{"formula": "Na2Li2TeSe", "sg": "R3m", "case": "(11-20) surface, 4.7 Å film", "xc": "PBEsol+D3(BJ)", "surface electron affinity [eV]": 2.02}
{"formula": "PdF2", "sg": "Pa-3, cubic", "case": "(001) slab, thickness t = 7.9 Å", "xc": "DFT (PBEsol)", "remark": "doubtful: the cells may differ in a second way, such as a distortion that only some of them made, so their differences needn't come from the stated change", "surface electron affinity [eV]": 6.12}
{"formula": "CsCl-type CsI", "sg": "Pm-3m, cubic", "case": "(110) slab, thickness t = 16.5 Å", "xc": "DFT (PBE)", "surface electron affinity [eV]": 1.59, "experiment": "CsI (Pm-3m): surface electron affinity 0.1 eV"}
{"formula": "BaCP2", "sg": "R-3m, rhombohedral", "case": "(10-10) slab, thickness t = 9.0 Å", "xc": "DFT (PBEsol)", "surface electron affinity [eV]": 3.63}
{"formula": "AlB2N3", "sg": "P3m1, trigonal", "case": "(11-20) slab, thickness t = 8.2 Å", "xc": "DFT (PBEsol)", "surface electron affinity [eV]": 3.07}
{"formula": "AlBNAs", "sg": "Cm, monoclinic", "case": "(010) slab, thickness t = 5.3 Å", "xc": "DFT (PBEsol)", "surface electron affinity [eV]": 3.91}
{"formula": "MoSe2", "case": "freestanding sheet", "xc": "HSE06 hybrid DFT", "electron affinity [eV]": 3.60}
{"formula": "MoSeTe", "case": "freestanding sheet, parallel bilayer, Te-on-Mo stacking", "xc": "r2SCAN meta-GGA", "remark": "doubtful", "electron affinity [eV]": 4.91}
{"formula": "tetragonal SrHfO3", "sg": "I4/mcm, tetragonal", "case": "(100) slab, thickness t = 8.6 Å", "xc": "DFT (PBEsol)", "surface electron affinity [eV]": 2.32}
{"formula": "Sc2O3", "sg": "P-3m1, trigonal", "case": "(0001) slab, thickness t = 5.6 Å", "xc": "DFT (PBE)", "surface electron affinity [eV]": 3.08}
{"formula": "B1 CaTe", "case": "(110) slab, thickness t = 8.9 Å", "xc": "DFT (PBEsol)", "surface electron affinity [eV]": 2.90, "experiment": "CaTe (Fm-3m): surface electron affinity 3.53 eV (temperature dependence of conductivity and thermionic emission)"}
{"formula": "Al2CTe", "sg": "R3m, rhombohedral", "case": "(11-20) slab, thickness t = 9.1 Å", "xc": "WC", "surface electron affinity [eV]": 3.88}
{"formula": "ordered W0.75Mo0.25Te2", "case": "freestanding sheet", "xc": "HSE06@PBE", "electron affinity [eV]": 3.18}
{"formula": "ScInO3", "sg": "R3c, rhombohedral", "case": "(11-20) slab, thickness t = 10.8 Å", "xc": "DFT (PBEsol)", "surface electron affinity [eV]": 4.50}
{"formula": "ordered Cd0.5Zn0.5Cl2", "sg": "P2/m, monoclinic", "case": "freestanding sheet, 2 monolayers", "xc": "DFT-LDA", "surface electron affinity [eV]": 4.52}
{"formula": "HgGeSe2", "case": "freestanding sheet, bilayer, 180° twist, Se on top of Se", "xc": "rev-vdW-DF2", "remark": "doubtful: the smearing may have much effect on the result", "electron affinity [eV]": 5.56}
{"formula": "chalcopyrite MgSiN2", "sg": "I-42d", "case": "(110) surface, 8.1 Å film", "xc": "DFT (PBEsol)", "surface electron affinity [eV]": 2.81}
{"formula": "BN", "sg": "P-6m2, hexagonal", "case": "freestanding sheet, 2 monolayers", "xc": "HSE06@PBE", "remark": "doubtful", "surface electron affinity [eV]": 0.96, "experiment": "BN (cubic, F-43m): surface electron affinity -0.3 eV"}
{"formula": "Cd2HgSeTe2", "sg": "Imm2", "case": "(010) surface, 9.2 Å film", "xc": "DFT-LDA", "surface electron affinity [eV]": 4.39}
{"formula": "CuPt-ordered InP0.5As0.5", "sg": "R3m, rhombohedral", "case": "(11-20) slab, thickness t = 4.2 Å", "xc": "rSCAN", "surface electron affinity [eV]": 3.58}
{"formula": "CrNbO4", "sg": "I-4m2, tetragonal", "case": "(100) slab, thickness t = 7.7 Å", "xc": "r2SCAN meta-GGA", "surface electron affinity [eV]": 4.33}
{"formula": "alpha-cristobalite SiO2", "sg": "P41212", "case": "(100) surface, 4.9 Å film", "xc": "MS2", "surface electron affinity [eV]": 2.47, "experiment": "SiO2 (amorphous): surface electron affinity 0.9 eV (298 K)"}
{"formula": "beta-InSe", "case": "freestanding sheet, 3 monolayers", "xc": "HSE06+D3(BJ)-ATM", "surface electron affinity [eV]": 4.39, "experiment": "InSe (layered, R3m): surface electron affinity 4.45 eV (few layers)"}
{"formula": "β-Sn3N4", "case": "(10-10) slab, thickness t = 7.6 Å", "xc": "r2SCAN meta-GGA", "surface electron affinity [eV]": 6.03}
{"formula": "hexagonal diamond Si", "sg": "P63/mmc, hexagonal", "case": "(10-10) slab, d_slab = 10.0 Å, hydrogen termination", "xc": "DFT (PBE)", "surface electron affinity [eV]": 3.61}
{"formula": "h-MgO", "sg": "P63/mmc, hexagonal", "case": "(10-10) slab, thickness t = 18.3 Å", "xc": "DFT (PBEsol)", "surface electron affinity [eV]": 2.24, "experiment": "MgO (Fm-3m): surface electron affinity 1.2 eV"}
{"formula": "Al2O3", "case": "(0001) surface slab, thickness ~9 Å, In replacing the outermost Al atoms", "xc": "r2SCAN meta-GGA", "electron affinity [eV]": 2.14}
{"formula": "double perovskite Cs2AgInF6", "sg": "Fm-3m, cubic", "case": "(110) slab, thickness t = 9.6 Å", "xc": "HSE06@PBE", "surface electron affinity [eV]": 3.44}
{"formula": "alpha-WO3", "sg": "P4/ncc, tetragonal", "case": "(100) slab, thickness t = 10.5 Å", "xc": "r2SCAN+rVV10", "surface electron affinity [eV]": 7.11, "experiment": "WO3 (P21/c): surface electron affinity 6.4 eV"}
{"formula": "Cd3S2Se", "sg": "Imm2, orthorhombic", "case": "(010) slab, thickness t = 12.6 Å", "xc": "DFT-LDA", "surface electron affinity [eV]": 4.88}
{"formula": "HfTiO4", "sg": "I-4m2", "case": "(100) surface, 5.8 Å film", "xc": "DFT (PBE)", "surface electron affinity [eV]": 3.94}
{"formula": "CrSBr", "sg": "Pmmn, orthorhombic", "case": "freestanding sheet, 1 monolayer", "xc": "HSE06 hybrid DFT", "surface electron affinity [eV]": 5.13}